Simulation summary

With PBEsol, we obtain for Mo2Al3 (P4/m) a lowest q = 0 optical phonon frequency ν_opt (minus sign if imaginary) of 153.2 cm-1, an ab-plane electron-phonon resistivity at 300 K of 53.73 uOhm cm, a 300 K lattice-scattering resistivity along c of 16.87 uOhm cm, a dimensionless electron–phonon coupling λel-ph of 0.376 and an electron mean free path at 300 K of 6.102 nm.
Calculations on Rb2TlI3 (Immm) (-1.5% biaxial strain in the (001) plane) with HISS+SOC yield a lowest q = 0 optical phonon frequency ν_opt (minus sign if imaginary) of 24.37 cm-1.
Calculations on RbTlPdF3Br (Pm) ((001) in-plane biaxial strain of -1%) with PBEsol yield a lowest q = 0 optical phonon frequency ν_opt (minus sign if imaginary) of 31.64 cm-1, a ⟨ε∞⟩ of 3.452 and a n_avg (long-wavelength limit, mean over directions) of 1.858.
With r2SCAN, we obtain for Ba2N2F (C2/c) a lowest q = 0 optical phonon frequency ν_opt (minus sign if imaginary) of 66.40 cm-1.
Calculations on LaIr2B2N (I4/mmm) (+1.6% uniaxial strain along [001], other dimensions held) with HSE06 yield a lowest q = 0 optical phonon frequency ν_opt (minus sign if imaginary) of 99.56 cm-1.
With PBEsol, we obtain for lithium gallium sulfide (P-4m2) a lowest q = 0 optical phonon frequency ν_opt (minus sign if imaginary) of 115.3 cm-1, a directionally averaged lattice thermal conductivity κL at 300 K of 25.24 W/(m·K), a κph(300 K) perpendicular to the c axis of 32.20 W/(m·K), a c-axis κ_lat at 300 K of 11.32 W/(m·K), a direction-averaged lattice contribution to the thermal conductivity at 300 K with every element isotopically pure of 26.13 W/(m·K) and a ⟨ε∞⟩ of 5.051. Experimentally, LiGaS2 (Pna21) has a thermal conductivity of 8.44 W/(m K) (along a, 296.5 K, laser flash), a thermal conductivity of 9.11 W/(m K) (along b, at 296.7 K, by the laser flash method, on a single crystal) and a thermal conductivity of 10.06 W/(m K) (along c, 296.6 K, laser flash).
Calculations on CdMn2TiO6 (R3) with MACE-MPA-0 (machine-learned potential) yield a lowest q = 0 optical phonon frequency ν_opt (minus sign if imaginary) of 112.8 cm-1.
Calculations on TaVNi2Al2 (P-4m2) with MACE-MPA-0 (machine-learned potential) yield a lowest q = 0 optical phonon frequency ν_opt (minus sign if imaginary) of 127.6 cm-1.
Calculations on GeSeS (P4/mbm) with HSE06 yield a lowest q = 0 optical phonon frequency ν_opt (minus sign if imaginary) of -108.4 cm-1.
Calculations on tantalum(IV) sulfide (R-3m) with vdW-DF2 yield a lowest q = 0 optical phonon frequency ν_opt (minus sign if imaginary) of 175.2 cm-1.
With PET-MAD-S 1.6 (machine-learned potential), we obtain for A15 Cr3Pt (at 3 gigapascals) a lowest q = 0 optical phonon frequency ν_opt (minus sign if imaginary) of 36.11 cm-1.
Calculations on ordered K0.5Na0.5BaBr3 (R3) ((0001) in-plane biaxial strain of -1.5%) with r2SCAN yield a lowest q = 0 optical phonon frequency ν_opt (minus sign if imaginary) of 38.30 cm-1, a ⟨ε∞⟩ of 2.677, a n_avg (long-wavelength limit, mean over directions) of 1.636 and a birefringence Δn (ne − no) of -0.004.
With r2SCAN, we obtain for LaRu2AsP (I4mm) a lowest q = 0 optical phonon frequency ν_opt (minus sign if imaginary) of 88.77 cm-1.
With PBEsol, we obtain for β-copper mercury iodide (I-42m) ([001] axis strained by +3%, remaining dimensions unchanged) a lowest q = 0 optical phonon frequency ν_opt (minus sign if imaginary) of 38.51 cm-1.
Calculations on Y2Pt2O5 (P42/m) with PBEsol yield a lowest q = 0 optical phonon frequency ν_opt (minus sign if imaginary) of 102.8 cm-1.
Calculations on ordered Ga0.8Al0.2Sb (R3m) with PET-MAD-S 1.6+D3(BJ) (machine-learned potential) yield a lowest q = 0 optical phonon frequency ν_opt (minus sign if imaginary) of 32.56 cm-1, a directionally averaged lattice thermal conductivity κL at 300 K of 38.28 W/(m·K), a κph(300 K) perpendicular to the c axis of 41.57 W/(m·K), a c-axis κ_lat at 300 K of 31.72 W/(m·K) and a direction-averaged lattice contribution to the thermal conductivity at 300 K with every element isotopically pure of 39.03 W/(m·K).
With HSE06, we obtain for TiCrNiAl (F-43m) ([001] axis strained uniaxially by -2.4%) a lowest q = 0 optical phonon frequency ν_opt (minus sign if imaginary) of 146.1 cm-1.
Calculations on Mo2Si3C5 (R3m) (-1.5% uniaxial strain along [0001]) with PBEsol yield a lowest q = 0 optical phonon frequency ν_opt (minus sign if imaginary) of 69.90 cm-1.
Calculations on cinnabar mercuric telluride (+1.2% shear, axes [11-20] and [0001]) with PBEsol yield a lowest q = 0 optical phonon frequency ν_opt (minus sign if imaginary) of 21.93 cm-1.
With PET-OMat-S (machine-learned potential), we obtain for Cu3N (Pm-3m) (+1.5% biaxial strain in the (001) plane) a lowest q = 0 optical phonon frequency ν_opt (minus sign if imaginary) of 93.04 cm-1.
Calculations on ordered Mg0.5Zn0.5S0.75Te0.25 (P3m1) with PET-MAD-S 1.6 (machine-learned potential) yield a lowest q = 0 optical phonon frequency ν_opt (minus sign if imaginary) of 40.20 cm-1.
With PBEsol, we obtain for Cs3Bi3Te2SSe3 (Cm) a lowest q = 0 optical phonon frequency ν_opt (minus sign if imaginary) of 34.34 cm-1.
Calculations on ZrSn2S5Se (P3m1) (+1.6% biaxial strain in the (0001) plane, other dimensions held) with PET-OMat-S+D3(BJ) (machine-learned potential) yield a lowest q = 0 optical phonon frequency ν_opt (minus sign if imaginary) of 17.14 cm-1.
Calculations on TaNbSiC3 (P3m1) with HISS yield a lowest q = 0 optical phonon frequency ν_opt (minus sign if imaginary) of 86.19 cm-1.